Calculated properties

compound & symmetry & case & functional & volume [Å³/atom] & lab value \\
\hline
MoRh$_2$Al & P4/mmm & - & PET-OMAD-S (machine-learned potential) & 14 & - \\
γ′-gallium selenide & - & at 1 GPa & PET-OMAD-S+D3(BJ) (machine-learned potential) & 22 & GaSe (P63/mmc) at ambient pressure: volume 24.13 Å³/atom (diffraction) \\
Sr$_2$GaAsTe$_5$ & Cmc2$_1$ & - & r²SCAN+rVV10 & 32 & - \\
Pb$_4$GeTe$_5$ & I4 & - & r²SCAN+rVV10 & 33 & - \\